Calculated properties

Crystal, Symmetry, Case, experiment, Functional, Remark, Result
tetragonal Zn2GeTe4, I-4, -, -, r2SCAN, -, V/N 30.3 Å^3/atom
Ca2CuO3, Immm, "Bi substituting for Cu, 20% Bi", -, PBEsol, -, DOS near E_F (about ±0.4 eV) 0.161 states/eV per atom
YTh2Si2, P4/mbm, -, -, r2SCAN, -, calculated density 8.02 g/cm³; E_hull (compound itself excluded from the hull) 8 meV atom⁻¹; cohesive energy E_c 5.78 eV atom⁻¹; density of states at the Fermi level 0.69 per eV per atom
tetragonal CuNi4Ca2Ge3, P-4m2, -, -, r2SCAN, -, spectral width of the indefinite-permittivity range 0.00 eV; mean imaginary dielectric constant ε₂ due to interband transitions at wavelengths of 800 to 2500 nm 31
In4IBr3, Cmmm, -, -, r2SCAN+rVV10, -, principal EFG component V_zz at the I site 1.21 ×10²¹ V/m²; η of the EFG at I 0.64; magnitude of C_Q(I) 20.1 MHz; highest zero-field quadrupole resonance frequency of the I nuclei 5.65 MHz
orthorhombic Al4CuPtBa2, Amm2, -, -, SevenNet-l3i5 (machine-learned potential), -, V/N 24.4 Å^3/atom
C16H10HgN4O2, P-1, -, -, r2SCAN+rVV10, -, electron effective mass m* 1.10 m₀
tetragonal AgHBr2, I4/mcm, -, -, HSE06, -, enthalpy of formation -0.32 eV atom⁻¹
rhombohedral Sn3Pb4S7, R3m, -, -, MS1, -, enthalpy of formation -0.41 eV atom⁻¹
triclinic C8H9NOTe, P-1, at 1.5 GPa, -, B1WC, -, theoretical smallest direct gap 3.458 eV
monoclinic Sn3SrO2F10, C2/m, -, -, "r2SCAN with independent particles and HSE06's gap, at 589 nm", -, optical birefringence at λ = 589 nm (provided ħω is below the direct bandgap) 0.044; sub-direct-gap refractive index n(589 nm) 1.54
monoclinic Ta3Bi2K2CsO12, C2/m, -, -, r2SCAN, -, calculated density 5.95 g/cm³; E_hull (compound itself excluded from the hull) 98 meV atom⁻¹; cohesive energy E_c 5.65 eV atom⁻¹
monoclinic ScCuTlS3, P2_1/m, -, -, r2SCAN, -, unscreened Drude ħω_p 1.91 eV; unscreened plasma energy (minimum over polarisation directions) 1.04 eV; lowest volume plasmon energy E_p 8.25 eV; solar energy absorption of an opaque layer 75 %; visible light transmission (VLT) through a 10 nm film 74 %; spectral width of the indefinite-permittivity range 0.00 eV
simple cubic As, -, -, -, r2SCAN, -, As 4s contribution to N(E_F) in states per eV per As atom 0.049; As 4p contribution to N(E_F) in states per eV per As atom 0.33
orthorhombic ScBiO3, Pnma, at 300 K, -, r2SCAN, -, 50% thermal conductivity accumulation frequency 49 cm-1; 90% thermal conductivity accumulation frequency 262 cm-1
tetragonal SnMg2LaGe, I4mm, -, -, r2SCAN, -, "plasma frequency 4.48 eV; v_F,rms 6.35 ×10⁵ m/s; ρ_0 × λ 16.4 ×10⁻¹⁶ Ω m²; minimum unscreened plasma frequency 3.42 eV; highest plasma frequency ω_p in any direction 6.06 eV; resistivity–mean free path product along the best axis 9.57 ×10⁻¹⁶ Ω m²"
Cu3NCl2I, Pm, -, -, MACE-MPA-0 (machine-learned potential), -, "G_VRH 6.92 GPa; Hill-averaged Young's modulus 18.61 GPa; Voigt-Reuss-Hill Poisson ratio ν_VRH 0.345; v_L (polycrystal) 2.575 km s⁻¹; speed of sound (shear waves, polycrystal) 1.254 km s⁻¹; Debye temperature derived from elastic moduli 150.4 K"
Sc2NiAl3, R-3m, -, -, sX-LDA, -, theoretical E_g 0.00 eV
monoclinic Ag4TeO5, C2/c, -, -, r2SCAN+rVV10, -, modulus of elasticity in shear 13 GPa; modulus of elasticity in tension 37 GPa
tetragonal CuYbAs2, P4/nmm, -, -, HSE06, -, theoretical E_g 0.00 eV
monoclinic Al4GaAg, P2_1/m, -, -, r2SCAN, -, Ag 4d contribution to N(E_F) in states per eV per Ag atom 0.080; Ga 4s contribution to N(E_F) in states per eV per Ga atom 0.14; Ga 4p contribution to N(E_F) in states per eV per Ga atom 0.24; Al 3p contribution to N(E_F) in states per eV per Al atom 0.24
hexagonal Al5C3N, P6_3/mmc, "point defect N_Al, site 4f at 1/3 2/3 0.05, in the growth that favours it most", -, r2SCAN with HSE06 band edges, further charges may be stable, formation energy for E_F in the middle of the band gap 5.74 eV
trigonal Cr2Te3, P-31c, -, net moment 0.8 μB/atom (from magnetisation measurements), r2SCAN + SOC, -, spin-only magnetisation 0.55 T
"non-crystalline Ni-P-Si-Cu (23 at.% P, 18 at.% Si and 14 at.% Cu, balance Ni)", -, -, -, r2SCAN, a learned potential made the glass, mass density (ρ) 6.45 g/cm³
NbP2S8, P-4n2, -, -, r2SCAN, -, "root mean square atomic displacement (Nb, ∥ c, 298 K) 0.141 Å; root-mean-square displacement of niobium perpendicular to the c axis at 298 K 0.114 Å; root mean square atomic displacement (P, ∥ c, 298 K) 0.158 Å; root-mean-square displacement of phosphorus perpendicular to the c axis at 298 K 0.121 Å; root mean square atomic displacement (S, ∥ c, 298 K) 0.165 Å; root-mean-square displacement of sulfur perpendicular to the c axis at 298 K 0.142 Å"
BaCoPd4, P-6m2, (11-20) surface, -, PBEsol, -, work function Φ 3.87 eV
trigonal TlSbO3, P-31c, -, -, r2SCAN+rVV10 shifted to the HSE06 gap, -, threshold energy for direct absorption of 1 per micrometer 3.51 eV; theoretical onset–gap separation (E_onset − E_gap) 0.27 eV; threshold energy for direct absorption of 10 per micrometer 3.78 eV; α at 589 nm (direct transitions only) 0.00 per μm; theoretical maximum power conversion efficiency of a 0.5 μm thick solar cell from direct absorption 1.1 %
orthorhombic Al3Nb3Ti2, Pmmm, -, -, r2SCAN, -, Ti 3d contribution to N(E_F) in states per eV per Ti atom 1.08; Nb 4d contribution to N(E_F) in states per eV per Nb atom 0.85; Al 3p contribution to N(E_F) in states per eV per Al atom 0.21
monoclinic Ba3Si2As4, C2/c, holes, -, HSE06 + SOC, -, "Seebeck coefficient (1e+18 cm⁻³ doping, 900 K) 724 μV K⁻¹; Seebeck coefficient (1e+19 cm⁻³ doping, 900 K) 547 μV K⁻¹; Seebeck coefficient (1e+20 cm⁻³ doping, 900 K) 349 μV K⁻¹; Seebeck coefficient (1e+21 cm⁻³ doping, 900 K) 155 μV K⁻¹"
monolayer WSi2N4 on VS2, -, -, -, r2SCAN+rVV10, -, unrelaxed work of separation W_sep 0.320 J m⁻²; interface distance d 3.28 Å; contact work function 5.78 eV; vacuum-level shift ΔE_vac upon sheet adsorption -0.583 eV
"SiGe (Ge fraction 0.1875)/SiGe (Ge fraction 0.9375) heterojunction, (001) orientation, at the in-plane lattice constant of Si0.5Ge0.5", -, -, -, HSE06 + SOC, -, CBO (Si0.0625Ge0.9375 − Si0.8125Ge0.1875) 0.526 eV; VBO (Si0.8125Ge0.1875 − Si0.0625Ge0.9375) -0.629 eV; theoretical energy gap of Si0.8125Ge0.1875 0.846 eV; theoretical energy gap of Si0.0625Ge0.9375 0.743 eV
RbPt3, Pmmn, -, -, r2SCAN, -, ε_2^inter(3 eV) 4.0; ε_2^inter(5 eV) 3.2